Task: estimate the r2SCAN+D4 result for chromic sulphate (No. 148).
Answer: calculated least direct gap 2.99 eV

Task: estimate the DFT-HSE06 result for Tutton salt Cs2Mg(SO4)2·6H2O.
Answer: calculated least direct gap 6.94 eV and calculated band gap with spin-orbit coupling 6.94 eV

Q: What does DFT-HSE06 give for O6RhSr2Zn (No. 225)?
A: The calculated least direct gap is 0.96 eV.

Experimentally, AgGaS2 (I-42d) has a band gap of 2.73 eV, a band gap of 2.62 eV (298 K) and a density of 4.72 g/cm³ (chalcopyrite, X-ray).
Q: What does HSE06+D3 give for chalcopyrite AgGaS2 (I-42d)?
A: The calculated least direct gap is 2.36 eV, the calculated band gap with spin-orbit coupling is 2.35 eV, the density is 4.81 g/cm³ and the energy above competing phases is -72 meV/atom.

Task: estimate the DFT-HSE06 result for AlGeLiS4 (No. 82).
Answer: calculated least direct gap 4.27 eV

Q: What does DFT-HSE06 give for FO5Ti3 (No. 2)?
A: The calculated least direct gap is 1.63 eV.

Q: What does DFT-HSE06 give for ZrGeO4 (I41/a)?
A: The calculated least direct gap is 5.98 eV, the calculated band gap with spin-orbit coupling is 5.82 eV, the density is 6.07 g/cm³ and the energy above competing phases is -15 meV/atom.

Task: estimate the DFT-HSE06 result for CaEuSe2 (No. 166).
Answer: calculated least direct gap 1.44 eV